DFT results

r2SCAN+SOC predicts that holes in BiYTeO6 in P-31c has a highest power factor over relaxation time (with a coefficient of at least 100 microvolt per K, 600 K) of 10 ×10¹⁰ W/(m K² s).
As measured, TiFeO3 (R-3) has an ordered moment of 4 μB (for Fe, approximate, neutron diffraction). HSEsol gives ilmenite (TiFeO3) a spin moment of Fe of 3.41 μB.
r²SCAN gives Rh6Mn5As in Immm an electrons per atom (filled shells, As 4p) of 3.5 and a band centre from the Fermi level (filled shells, As 4p) of -5.19 eV.
r²SCAN gives Zr2Sc3Si3 in P63/mcm a states at the Fermi level per eV per atom of its element (Sc 3d) of 0.99, a states at the Fermi level per eV per atom of its element (Zr 4d) of 1.42 and a states at the Fermi level per eV per atom of its element (Si 3p) of 0.15.
r2SCAN+rVV10 predicts that Sr2LaAgSe4 in P2/m has a hole mass (along b) of 0.36 m_e, a hole mass (along [101]) of 0.74 m_e and a hole mass (along [10−1]) of 11 m_e.
r2SCAN+rVV10 predicts that the 119Sn Mössbauer spectrum of SnLa4AsS2 in P2/m has an isomer shift against CaSnO3 or SnO2 (Sn) of 2.04 mm/s, a quadrupole splitting (Sn) of 0.11 mm/s, a field gradient Vzz (Sn) of -1.23 ×10²¹ V/m² and a field gradient's asymmetry (Sn) of 0.73.
r²SCAN gives PtIrCoTa in Pmmm a resistivity times mean free path along worst axis of 52.0 ×10⁻¹⁶ Ω m².
r²SCAN predicts that Au3La2Ge in Fmmm has a reflectance (450 nm) of 41 %, a reflectance (550 nm) of 48 %, a reflectance (633 nm) of 51 % and a reflectance (650 nm) of 51 %.
When CoZrSb (F-43m) is measured, the bulk modulus is 135 GPa. r²SCAN predicts that CoZrSb in P63mc has a bulk modulus of 133 GPa.
r2SCAN+rVV10 gives a hexagonal V2AlC(0001)/trigonal La2O3(0001) junction (remark: this method failed a lab check: work of separation) a work of separation of 1.86 J/m².
r2SCAN+SOC predicts that holes in ordered Cd0.5Zn0.5Te in P-4m2 has a Seebeck coefficient at 900 K (doping 1e+18 per cm³) of 617 μV/K, a Seebeck coefficient at 900 K (doping 1e+19 per cm³) of 421 μV/K, a Seebeck coefficient at 900 K (doping 1e+20 per cm³) of 234 μV/K and a Seebeck coefficient at 900 K (doping 1e+21 per cm³) of 93 μV/K.
r²SCAN predicts that Na3Hg2F8 in C2/m has a nearest neighbours (Hg–F) of 2.14 Å and a nearest neighbours (Na–F) of 2.21 Å.
r²SCAN predicts that Mg4SiS6 in Cc has a gap slope with pressure of 7.0 meV/GPa, a computed gap slope with log volume of -0.29 eV, a computed least direct gap slope with log volume of -0.29 eV and a hydrostatic bulk modulus of 40.7 GPa.
r2SCAN+U predicts that ReCoO4 in Cmmm has a field gradient Vzz (Co) of 9.30 ×10²¹ V/m², a field gradient's asymmetry (Co) of 0.77, a quadrupole coupling size (Co) of 94.4 MHz, a highest NQR line (Co) of 19.0 MHz, a field gradient Vzz (Re) of -31.4 ×10²¹ V/m² and a field gradient's asymmetry (Re) of 0.65.
HSE gives Ga4P3Sb in I-42m a lattice constant a of 5.624 Å, a lattice constant c of 11.22 Å, a density of 4.620 g/cm³ and a mean distance to the nearest neighbour of 2.400 Å.
r²SCAN predicts that ordered Mg0.75Hg0.25Se in P-43m has a formation energy of -1.2 eV/atom.
r2SCAN50 gives a neutral V_Ni center (site 3 of 3) in Ni3PtO6 in R3 (40-atom cell) (remark: doubtful) a computed widest gap near the Fermi level of 2.389 eV, a computed gap between filled and empty levels of 2.389 eV, a net spin moment of the cell of 0.000 μB and a largest spin moment on one atom of 1.827 μB.
r²SCAN predicts that InTaTe2O8 in Pca21 has a quadrupole coupling size (Ta) of 1905 MHz and a highest NQR line (Ta) of 408 MHz.
r²SCAN predicts that GaIn3AsSb3 in R3m (on the lattice of In3GaPSb3) has a lowest optical phonon at the zone centre (negative if imaginary) of 28.94 cm⁻¹.
r2SCAN+rVV10 predicts that VHf2Se6 in C2/m has a magnetic moment of 0.1 μB/atom.
r2SCAN+rVV10 gives SrSbTe2F in P4/nmm a cohesive energy of 3.85 eV/atom, a density of 5.69 g/cm³ and a formation energy with spin-orbit coupling of -1.719 eV/atom.
r²SCAN gives Pd2AuO4 in I41/a a states at the Fermi level per eV per atom of its element (Pd 4d) of 0.32, a states at the Fermi level per eV per atom of its element (Au 5d) of 0.054 and a states at the Fermi level per eV per atom of its element (O 2p) of 0.11.
r²SCAN predicts that Mg5HgCdS7 in R3m has a formation energy of -1.3 eV/atom.
HSE06+SOC gives SrSnSe2 in Cm a undoped Seebeck coefficient (third, 300 K) of 525 μV/K, a undoped Seebeck coefficient (third, 600 K) of 342 μV/K and a undoped Seebeck coefficient (third, 900 K) of 247 μV/K.
r²SCAN predicts that BiAu4Y in F-43m has a permittivity at 633 nm (ε1) of 0.61 and a permittivity at 633 nm (ε2) of 33.
r2SCAN+D3(BJ) predicts that LiAuF4 in I4/mcm has a hole mass (harmonic mean over directions) of 1.952 m_e.
GGA-PBEsol gives GaB2NP2 in P3m1 an electron effective mass of 0.24 m_e.
In the lab, WCa3O6 (P21/c) at ambient pressure shows a volume of 12.91 Å³/atom (diffraction). r²SCAN gives double perovskite WCa3O6 (at 1.5 GPa) a volume of 13 Å³/atom.
r2SCANh gives P substituting for S (next to 3 Sn) in HfSnS2Se2 in C2/m (1 in 8) a computed gap between filled and empty levels of 0.000 eV.
r²SCAN predicts that In3PdBa3 in C2/m has an elastic constant (C11) of 38.9 GPa, an elastic constant (C12) of 20.7 GPa, an elastic constant (C13) of 18.4 GPa, an elastic constant (C22) of 33.3 GPa, an elastic constant (C23) of 23.4 GPa and an elastic constant (C33) of 53.9 GPa.
OFR2 gives SnZn2Te4 in P-42m a formation energy of -0.3 eV/atom.
r2SCAN+rVV10 predicts that Fm-3m Ag(110) on R-3m KBiS2(10-14) (remark: this method failed a lab check: work of separation) has a work of separation of 1.01 J/m².